DFT-r2SCAN run on In2Ba6O (space group P2_1/c) finished: distance to the convex hull = 25 meV per atom, energy of cohesion = 3.12 eV per atom, N(EF) = 0.79 per eV per atom, band-structure Sommerfeld coefficient γ_band = 16.74 mJ/(mol K²), mass density = 4.91 g/cc
r2SCAN+U run on Ba2BiMnO6 (space group Fm-3m) finished: distance to the convex hull = 52 meV per atom, N(EF) = 0.09 per eV per atom, band-structure Sommerfeld coefficient γ_band = 2.0 mJ/(mol K²), mass density = 7.51 g/cc, formation energy E_f calculated with spin–orbit coupling (SOC) = -2.211 eV per atom
PBEsol+DMFT run on RuTi4 (space group R-3m) finished: Sommerfeld coefficient γ = 13.830 mJ/(mol K²)
r2SCAN+U run on BaCoP2O7 (space group P-1) finished: Cv (T = 50 K) = 37 J/(mol K), Cv (T = 100 K) = 86 J/(mol K), Cv (T = 200 K) = 146 J/(mol K), Cv (T = 298 K) = 184 J/(mol K), Cv (T = 600 K) = 239 J/(mol K), Cv (T = 1000 K) = 260 J/(mol K)
DFT-r2SCAN run on InAuAgBa (space group R3m) finished: distance to the convex hull = 64 meV per atom, energy of cohesion = 3.17 eV per atom, N(EF) = 0.52 per eV per atom, band-structure Sommerfeld coefficient γ_band = 4.92 mJ/(mol K²), mass density = 8.16 g/cc, formation energy E_f calculated with spin–orbit coupling (SOC) = -0.491 eV per atom
PBEsol+DMFT run on IrCoNb2 (space group Pmn2_1) finished: Sommerfeld coefficient γ = 5.900 mJ/(mol K²)
r2SCAN+rVV10 run on MnMg5Sb4 (space group P3m1) finished: Cv (T = 50 K) = 90 J/(mol K), Cv (T = 100 K) = 170 J/(mol K), Cv (T = 200 K) = 223 J/(mol K), Cv (T = 298 K) = 237 J/(mol K), Cv (T = 600 K) = 246 J/(mol K), Cv (T = 1000 K) = 248 J/(mol K)
r2SCAN+rVV10 run on Ba2NBr (space group R-3m) finished: Cv (T = 50 K) = 49.2 J/(mol K), Cv (T = 100 K) = 76.4 J/(mol K), Cv (T = 200 K) = 91.6 J/(mol K), Cv (T = 298 K) = 95.6 J/(mol K), Cv (T = 600 K) = 98.8 J/(mol K), Cv (T = 1000 K) = 99.2 J/(mol K)
PBEsol+DMFT run on NbB2 (space group R-3m), on the lattice of MoB2 finished: Sommerfeld coefficient γ = 0.822 mJ/(mol K²) [experiment: NbB2 (P6/mmm): Sommerfeld coefficient = 2.22 mJ/(mol K²) (roughly, below 10 K, by relaxation calorimetry, on a polycrystal)]
DFT-r2SCAN run on Ru6TaY5 (space group Immm) finished: distance to the convex hull = 17 meV per atom, energy of cohesion = 5.88 eV per atom, N(EF) = 0.50 per eV per atom, band-structure Sommerfeld coefficient γ_band = 14.2 mJ/(mol K²), mass density = 9.07 g/cc, formation energy E_f calculated with spin–orbit coupling (SOC) = -0.353 eV per atom
DFT-r2SCAN run on AlGd2 (space group Pnma) finished: distance to the convex hull = 40 meV per atom, energy of cohesion = 4.18 eV per atom, N(EF) = 0.78 per eV per atom, band-structure Sommerfeld coefficient γ_band = 5.49 mJ/(mol K²), mass density = 6.99 g/cc [experiment: density = 7.116 g/cm³ (X-ray density)]
DFT-r2SCAN run on Sn6Ag6Ca (space group Immm) finished: distance to the convex hull = 76 meV per atom, energy of cohesion = 3.04 eV per atom, N(EF) = 0.33 per eV per atom, band-structure Sommerfeld coefficient γ_band = 10.0 mJ/(mol K²), mass density = 8.04 g/cc, formation energy E_f calculated with spin–orbit coupling (SOC) = -0.052 eV per atom
DFT-r2SCAN run on CrTiAs (space group P-62m) finished: phonon entropy Sph(50 K) = 4.8 J/(mol K), phonon entropy Sph(100 K) = 21.6 J/(mol K), phonon entropy Sph(200 K) = 57.3 J/(mol K), phonon entropy Sph(298 K) = 83.4 J/(mol K), phonon entropy Sph(600 K) = 133.2 J/(mol K), phonon entropy Sph(1000 K) = 170.7 J/(mol K)
PET-OMAD-S (machine-learned potential) run on delta′-NbN (space group P6_3/mmc), pressure: 5 GPa finished: entropy at 298.15 K = 31.38 J/(mol K) [experiment: NbN (phase not stated) at ambient pressure: standard entropy = 8.25 cal/(mol K) (298 K)]
r2SCAN+rVV10 run on Sn4Te5 (space group P-3m1) finished: distance to the convex hull = 0.0 meV per atom, energy of cohesion = 3.19 eV per atom, N(EF) = 0.42 per eV per atom, band-structure Sommerfeld coefficient γ_band = 8.91 mJ/(mol K²), mass density = 6.46 g/cc, formation energy E_f calculated with spin–orbit coupling (SOC) = -0.254 eV per atom
DFT-r2SCAN run on SnSr2O4 (space group Pbam) finished: phonon entropy Sph(50 K) = 9.8 J/(mol K), phonon entropy Sph(100 K) = 39.9 J/(mol K), phonon entropy Sph(200 K) = 104.3 J/(mol K), phonon entropy Sph(298 K) = 157.5 J/(mol K), phonon entropy Sph(600 K) = 266.7 J/(mol K), phonon entropy Sph(1000 K) = 353.5 J/(mol K)